Cu3Ag [P21/m] by r²SCAN → single-crystal elastic constant C46 3.8 GPa
CuZn2P2O8 [P-1] by GGA-PBEsol → maximum local spin moment 0.624 Bohr magnetons
GdAgO2 [P63/mmc] by r²SCAN → E_hull 4 meV/atom, atomization energy per atom 5.52 eV per atom, density 7.16 g/cm^3
iron diboride [P6/mmm] by LDA → mean atomic volume 6.9 Å³/atom [experiment: volume 8.12 Å³/atom (diffraction)]
Sr16Ti8O31 [P-1] by r2SCAN+U → 3d-projected electron count per Ti site in the occupied bands 2.0, occupied Ti 3d band centre relative to EF -5.81 eV, 2p-projected electron count per O site in the occupied bands 5.2, occupied O 2p band centre relative to EF -4.83 eV
Ba2Pd6ZnGa [C2/m] by r²SCAN → ρλ along the worst axis 30.5 ×10⁻¹⁶ Ω m²
C7H6BNO2 [Fdd2] by r2SCAN+rVV10 → E_f -0.29 eV per atom
Ba2AlSe4 [P21/m] by r2SCAN+rVV10 (remark: has imaginary modes; without LO-TO splitting) → ω_max(Γ) 391 cm^-1
Sr2Ga2O5 [Pbca], for T = 300 K by r²SCAN → 50% quantile of the κL-weighted phonon frequency distribution 41 cm^-1, 90% quantile of the κL-weighted phonon frequency distribution 120 cm^-1
Cu2ZnSnSe3S [P1] by HSE06 + spin-orbit coupling → intrinsic carrier concentration at 600 K 3.7e+15 cm^-3, intrinsic carrier concentration at 900 K 1.4e+17 cm^-3
C6H16ClN [P31c] by r2SCAN+rVV10 → effective mass of electrons 3.80 mₑ
Zr2CuSb3 [P-4m2] by r²SCAN → spectral reflectance R(λ) at 450 nm 43 %, spectral reflectance R(λ) at 550 nm 42 %, spectral reflectance R(λ) at 633 nm 46 %, spectral reflectance R(λ) at 650 nm 49 %